Simulation summary

- TiAl5(010) (space group C2/m), 4.3 Å film: PBEsol+DMFT electronic heat capacity coefficient 6.522 mJ/(mol K²)
- ZrPd2In (space group Fm-3m): PBEsol+DMFT electronic heat capacity coefficient 6.520 mJ/(mol K²)
- PtPd2Ge4 (space group R-3m): PBEsol+DMFT electronic heat capacity coefficient 6.048 mJ/(mol K²)
- Pd2Se3 (space group R-3m): PBEsol+DMFT electronic heat capacity coefficient 6.785 mJ/(mol K²)
- HfTiSi4 (space group C2/m): PBEsol+DMFT electronic heat capacity coefficient 7.740 mJ/(mol K²)
- Nb2W2S7Te (space group P3m1): PBEsol+DMFT electronic heat capacity coefficient 28.12 mJ/(mol K²)
- Ru5Cu2Ni (space group R-3m): PBEsol+DMFT electronic heat capacity coefficient 39.920 mJ/(mol K²)
- Hf6NiGa2 (space group P-62m), -1.5% uniaxial strain along [0001], other dimensions held: PBEsol+DMFT electronic heat capacity coefficient 22.950 mJ/(mol K²)
- TiAlO3 (space group R-3), +0.5% biaxial strain in the (0001) plane: PBEsol+DMFT electronic heat capacity coefficient 24.485 mJ/(mol K²)
- Ti8Si2CN3 (space group Cm): PBEsol+DMFT electronic heat capacity coefficient 18.06 mJ/(mol K²)
- Ti2TaMoCo12 (space group Fmm2), at 2.5 GPa: PBEsol+DMFT electronic heat capacity coefficient 76.98 mJ/(mol K²)
- ZrNiGe (space group Pnma), +3% uniaxial strain along [100]: PBEsol+DMFT electronic heat capacity coefficient 1.704 mJ/(mol K²)
- NiAl (nickel monoaluminide) (space group P2_13): PBEsol+DMFT electronic heat capacity coefficient 1.956 mJ/(mol K²)
- VSn4S10 (space group P-3m1), on the lattice of VSn4Se10: PBEsol+DMFT electronic heat capacity coefficient 77.09 mJ/(mol K²)
- HfMoZrCN2 (space group Cmcm): PBEsol+DMFT electronic heat capacity coefficient 11.448 mJ/(mol K²)
- YSc2Pd3 (space group P4/mmm): PBEsol+DMFT electronic heat capacity coefficient 8.856 mJ/(mol K²)
- W3Mo2C5 (space group P-6m2): PBEsol+DMFT electronic heat capacity coefficient 4.19 mJ/(mol K²)
- Ta2CrTiMn2 (space group C2/m): PBEsol+DMFT electronic heat capacity coefficient 33.528 mJ/(mol K²)
- Ca2Co3Cu (space group R-3m): PBEsol+DMFT electronic heat capacity coefficient 129.30 mJ/(mol K²)
- Pt4CoNi (space group P4/nmm): PBEsol+DMFT electronic heat capacity coefficient 70.32 mJ/(mol K²)
- Ni7Si (space group Fm-3m): PBEsol+DMFT electronic heat capacity coefficient 67.928 mJ/(mol K²)
- Ru5Co2Ni (space group R-3m): PBEsol+DMFT electronic heat capacity coefficient 163.44 mJ/(mol K²)
- B20 RhGe (space group P213): PBEsol+DMFT electronic heat capacity coefficient 0.828 mJ/(mol K²); vs measured: Sommerfeld coefficient = 2.9 mJ/(mol K²) (from 4 to 7 K, from the heat capacity, on a polycrystal)
- RuCo8 (space group I4/mmm): PBEsol+DMFT electronic heat capacity coefficient 73.899 mJ/(mol K²)
- Ti7Co (space group Im-3m): PBEsol+DMFT electronic heat capacity coefficient 43.112 mJ/(mol K²)
- Ta2TiSi3C6 (space group P3m1): PBEsol+DMFT electronic heat capacity coefficient 15.36 mJ/(mol K²)
- Pt12Ni2Ru (space group I4/m): PBEsol+DMFT electronic heat capacity coefficient 73.92 mJ/(mol K²)
- Ba2SrRuO6 (space group R-3): PBEsol+DMFT (remark: not the ground state) electronic heat capacity coefficient 55.79 mJ/(mol K²)
- FeMn4Ni4 (space group I4/mmm): PBEsol+DMFT (remark: not the ground state) electronic heat capacity coefficient 57.852 mJ/(mol K²)
- SbRh3 (space group Pm-3m): PBEsol+DMFT electronic heat capacity coefficient 4.460 mJ/(mol K²)
- Ti3Zn2Ga (space group P-3m1), on the lattice of Sc3Zn2Ga: PBEsol+DMFT electronic heat capacity coefficient 23.568 mJ/(mol K²)
- Co2Al2Si (space group P-3m1), -1% uniaxial strain along [0001]: PBEsol+DMFT electronic heat capacity coefficient 8.975 mJ/(mol K²)